First-principles data

C₁₄H₁₆CuN₂O₆ (P2₁/c, monoclinic) was studied in r²SCAN+rVV10, where its mean Bader atomic volume of nitrogen equals 12.9 Å3, its mean Bader atomic volume of hydrogen equals 5.0 Å3, its mean Bader atomic volume of copper equals 9.4 Å3, its mean Bader atomic volume of carbon equals 9.4 Å3 and its mean Bader atomic volume of oxygen equals 16.3 Å3.

Ge₂O₃F₂(110) (P1̄, triclinic) (terminated by O over F (out of GeF), half a layer of F, Ge (out of GeF), Ge, O and O, from the bulk band edges) was studied in HSE, where its surface EA equals 5.7 eV.

Within r²SCAN shifted to the HSE06 gap, hexagonal K₂SiF₆ is found to have an E_onset (direct absorption, α = 1/μm) of 10.59 eV, a calculated onset–gap separation (E_onset − E_gap) of 0.62 eV, an E_onset (direct absorption, α = 10/μm) of 11.04 eV, a direct absorption coefficient at 589 nm of 0.00 per μm and a theoretical maximum power conversion efficiency of a 0.5 μm thick solar cell from direct absorption of 0.0 %.

R-3c IrF3(10-14) on Fm-3m HfO2(110) was studied in r²SCAN+rVV10 with HSE06 band edges, where its valence band offset of IrF₃ with respect to HfO₂ equals 1.30 eV and its conduction band offset of IrF₃ with respect to HfO₂ equals -0.901 eV.

AgSeBr₄ (C2/c, monoclinic) was studied in r²SCAN+rVV10, where its Fermi-level density of states equals 0.28 per eV per atom.

YNi2In (Pmma) was studied in MS-PBEl, where its electronic DOS in a window of about ±0.4 eV centered on the Fermi energy equals 0.666 states/eV per atom.

Mobile electrons in SrS₃ (P4̄2₁m, tetragonal) was studied in r²SCAN with spin–orbit coupling, where its Seebeck coefficient at 300 K and a carrier concentration of 1e+18 cm⁻³ equals -528 μV K⁻¹, its Seebeck coefficient at 300 K and a carrier concentration of 1e+19 cm⁻³ equals -332 μV K⁻¹, its Seebeck coefficient at 300 K and a carrier concentration of 1e+20 cm⁻³ equals -162 μV K⁻¹ and its Seebeck coefficient at 300 K and a carrier concentration of 1e+21 cm⁻³ equals -79 μV K⁻¹.

Within r²SCAN+U, Tl2Ba2CuO6 (Cmce) is found to have a shortest Cu–O bond length of 1.94 Å, a shortest Tl–O bond length of 1.99 Å and a shortest Ba–O bond length of 2.71 Å.

K2Na3AuO4 (C2/m) was studied in r²SCAN, where its shear modulus equals 16.0 GPa, its Young's modulus E equals 43.3 GPa, its Poisson's ratio ν equals 0.35, its ρ_calc equals 4.10 g/cm^3, its bulk modulus equals 48.3 GPa and its universal anisotropy equals 3.5.

AgKSeO₄ (P31c, trigonal) was studied in r²SCAN, where its E_form equals -1.0 eV/atom.

Pt₂PdSe₃ (P4₂/mbc, tetragonal) was studied in HSE, where its E_form equals -0.5 eV/atom.

LiBSe3 (P-1) was studied in r²SCAN, where its energy above the convex hull equals 54 meV/atom, its E_coh per atom equals 3.57 eV/atom and its ρ_calc equals 3.60 g/cm^3.

IrLuSi₃(100) (I4mm, tetragonal) was studied in r²SCAN, where its work function φ equals 4.4 eV.

Fe₃Ta₇B₈ (P6/mmm, hexagonal) was studied in r²SCAN, where its cell volume per atom equals 11 Å^3/atom. When it is measured, the volume is 10.86 Å³/atom (295 K, diffraction).

Within r²SCAN, Al₂InAg₂ (P4/mbm, tetragonal) is found to have a shortest Ag–Al bond length of 2.76 Å and a nearest-neighbour spacing d(In–In) of 2.81 Å.

Within r²SCAN, La3Mg2Zn (P4/mmm) is found to have a lightness (L*) of 81, an a* of 1, a CIELAB yellow-blue coordinate b* of -1 and a C* of 2.